compound  symmetry  case  method  volume [Å³ per atom]  expt.
AuFeI₅Na  #15  -  r2SCAN+U+rVV10  39.2  -
ordered WSi₁.₅Ge₀.₅  #38  -  PET-OMAD-S (machine-learned potential)  13.8  -
C₂HgN₂S₂  #12  at 1 GPa  r2SCAN+D3(BJ)  18.4  C2HgN2S2 (C2/m) at ambient pressure: volume 20.12 Å³/atom (diffraction)
AgAs₂LaZn  #10  -  r2SCAN meta-GGA  22.7  -
As₂K₂P  #69  -  r2SCAN+rVV10  29.9  -
LuP₂Ti₂Zr  #107  -  HSE06 hybrid DFT  17.0  -
Sc4SbTe4  C2/m  -  r2SCAN meta-GGA  28.0  -
UPb2  Cmmm  -  SevenNet-0 (machine-learned potential)  28.0  -
zincblende zinc polonide  -  -  HSE06+D3  30.4  volume 31.39 Å³/atom (diffraction)
AlGaPSb  #25  +1% biaxial strain in the (010) plane  DFT (PBEsol)  24.7  -
NiS6Br2  P-1  -  r2SCAN+rVV10  22.6  -
P₄Rb₄TiZr  #23  -  PET-OMat-S (machine-learned potential)  34.2  -
AlGa₄In₃Sb₈  #6  -  DFT (PBEsol)  30.9  -
NiAs-type TiSe  P63/mmc  -  DFT-LDA  16.1  volume 17.06 Å³/atom (diffraction)
Bi₂CsRbZn₂  #99  -  DFT (PBEsol)  33.5  -
Cu5Cr2O10  P-1  -  r2SCAN+U  11.9  -
Co₈NbTiW₂  #156  -  MACE-MPA-0 (machine-learned potential)  12.4  -
AgSr₂  #58  -  DFT-LDA  39.5  -
AsFSSe₄  #1  -  r2SCAN+D3(BJ)  25.4  -
Pd₂₀Si₆Sr₃  #225  -  r2SCAN meta-GGA  16.2  -
Ni3Te4  R-3m  -  DFT (PBEsol)  19.6  -
GaHf  #63  -  r2SCAN meta-GGA  18.5  GaHf (Pbcm): volume 18.35 Å³/atom (diffraction)
F₆MnNa₂  #162  spins alternating (11-20) planes  DFT (PBEsol)  12.5  -
Sc2In2AlN5  R3m  -  optB88-vdW  11.5  -